Formula, Symmetry, System, lab value, Theory, Remark, Result
La4Li4SiGe3, C2, -, -, PET-MAD-S 1.6 (machine-learned potential), -, "Hill shear modulus 23.83 GPa; VRH-averaged elastic modulus E 61.66 GPa; ν_VRH 0.294; speed of sound (longitudinal, polycrystalline) 4.073 km/s; vt (polycrystal) 2.200 km/s; Debye temperature from elastic wave velocities 255.9 K"
amorphous 66SnO2·29ZnO·5SiO2, -, -, -, r²SCAN+rVV10, a learned potential made the glass; this method failed its lab check; its conductivities tend to be low, Allen-Feldman thermal conductivity at 300 K 0.785 W/(m·K); thermal diffusivity D at T = 300 K 0.316 mm²/s
AgBiOSe, P4/nmm, +1.5% biaxial strain in the (110) plane, "unstrained AgBiOSe (P4/nmm): band gap 0.96 eV (powder, optical characterization)", HSE06, -, computed bandgap energy 1.07 eV
CuPt-ordered Ga2AsP, R3m, -, -, r²SCAN+rVV10, -, "κL along the highest-κ direction at 300 K (r2SCAN, BTE) 44.28 W/(m·K)"
Al3GaN2P2, P3m1, +1.5% biaxial strain in the (0001) plane, -, MACE-MPA-0 (machine-learned potential), -, wavenumber of the lowest-lying optical phonon at the Brillouin zone centre (negative if imaginary) 85.74 cm⁻¹
CuP3Si2, Cc, "point defect P(Si), site 4a at 0.48 0.08 0.5", -, HSE06, -, donor level (0/+) above Ev 0.95 eV; donor ionization energy (0/+) 0.03 eV
α-FHoS, -, at 300 K, -, r²SCAN, -, lattice thermal conductivity (κl) along [100] 5.5 W/(m·K); lattice thermal conductivity along [010] 5.5 W/(m·K); κph ∥ c 4.3 W/(m·K)
AgAlLaY, F-43m, -, -, r²SCAN, -, real part of the dielectric function at 633 nm 0.75; dielectric loss factor ε″ at 633 nm wavelength 17
Al2BrCuSe3, Cm, -, -, GGA-PBEsol, -, compression modulus 37 GPa
NbSi2(0001) [P6222]/Rb2SnCl6(111) [Fm-3m], -, -, -, r²SCAN+rVV10, this method failed a lab check: work of separation, work of separation 1.03 J m⁻²
Cl6GaHfNa, P-31c, -, -, r²SCAN+rVV10, -, mean atoms-in-molecules (AIM) charge on Na 0.88 e; mean atoms-in-molecules (AIM) charge on Ga 0.80 e; mean atoms-in-molecules (AIM) charge on Hf 2.50 e; mean atoms-in-molecules (AIM) charge on Cl -0.70 e
F2O6P2Te, P-3, "two-dimensional structure, 1 layer", -, rev-vdW-DF2, -, surface electron affinity 3.78 eV
C2K2O4, Pbam, -, -, r²SCAN, -, ΔE_hull 33 meV atom⁻¹; cohesive energy 5.22 eV per atom; crystallographic density Dx 2.43 g/cm^3
Al8In3MoSb12, P1, -, -, r²SCAN+rVV10, -, crystallographic density Dx 4.80 g/cm^3; energy relative to competing phases 119 meV atom⁻¹; cohesive energy 3.32 eV per atom
Lu4S4SeTe, C2/m, -, -, LDA, doubtful: it includes the strain energy of another functional's geometry, enthalpy of mixing ΔH_mix from the Immm end members Lu2S2Se and Lu2S2Te 12.41 meV atom⁻¹
Mg2Ni3O8, C2/m, -, -, r²SCAN+U shifted to the HSE06 gap, -, "index of refraction for 589 nm light polarized perpendicular to the bc-plane 2.76; n (E ∥ b, λ = 589 nm) 2.98; nc(589 nm) 3.02"
CuPS3, P42/mnm, -, -, r²SCAN, -, average vibrational frequency of the copper atoms 116 cm⁻¹; average vibrational frequency of the phosphorus atoms 383 cm⁻¹; average vibrational frequency of the sulfur atoms 259 cm⁻¹
Ba2O3Pt, Immm, -, -, r²SCAN, -, conduction-band effective mass 0.39 m0
Nb6S8Zn, P-3, -, -, r²SCAN, -, product of resistivity and electron mean free path along the least favourable axis 83.8 ×10⁻¹⁶ Ω m²
As2O10SrV2(011) surface, P212121, "top layer OAs (out of OAs2), then 2 O (out of O5As) and OAs, from the bulk band edges", -, r²SCAN+U, -, surface ionization potential (IP) 6.73 eV
Al2GeN4Zn, Pmn21, -, -, r²SCANh, -, ε∞ 4.61; lowest zone-center optical phonon frequency 143 cm⁻¹; highest Γ-point phonon frequency including LO–TO splitting 885 cm⁻¹
Ti4Sb2O, I4/mmm, -, -, r²SCAN, -, cell volume per atom 17.3 Å³ per atom
B2BaIn2O7, Cmcm, -, -, SevenNet-l3i5 (machine-learned potential), -, wavenumber of the lowest-lying optical phonon at the Brillouin zone centre (negative if imaginary) 26.80 cm⁻¹
AlCY, Cmcm, -, -, vdW-DF3-opt2, -, E_f -0.31 eV per atom
Ca4NiO6, R-3c, "point defect Cl(O), in equilibrium with the phases into which the crystal would decompose", -, r²SCAN with HSE06 band edges, further charges may be stable, formation energy at the VBM for charge state 0 2.43 eV
ordered Mg0.5Zn0.5Zr3, P4/mmm, -, -, r²SCAN, -, EFG Vzz (Mg) -0.04 ×10²¹ V/m²; EFG Vzz (Zn) -0.11 ×10²¹ V/m²; zinc electric field gradient (EFG) asymmetry parameter 0.00; magnitude of CQ(Zn) 0.313 MHz; position of the highest-frequency peak in the zinc NQR spectrum 0.094 MHz
BFSe, P3m1, -, -, HSE06+BSE, -, EB of the lowest-lying direct exciton 0.584 eV; lowest dipole-allowed exciton energy 4.483 eV; BSE refractive index at 589 nm 2.405
Sn3ZnZr5, P63/mcm, "point defect Au(Zn), 1 in 4", -, BEEF-vdW, -, N(E) within ~0.4 eV of EF 0.751 states/eV per atom
HgSe2Te2Zn3, Cm, -, -, GLLB-SC, -, mh* (harmonic average over directions) 0.171 m0
AlMnNiRh, Pmmm, -, -, LDA, -, cell volume per atom 12.2 Å³ per atom
Cs2Zn3S4, Ibam, holes, -, HSE06+SOC, -, (S²σ/τ)_max at T = 300 K 9.3 ×10¹⁰ W/(m K² s)
Hf2MoSi2Ta, Pmn21, "point defect V(Hf)^{0} (9-fold site), 24-atom cell", -, r²SCAN+D3(BJ), -, N(E) within ~0.4 eV of EF 0.438 states/eV per atom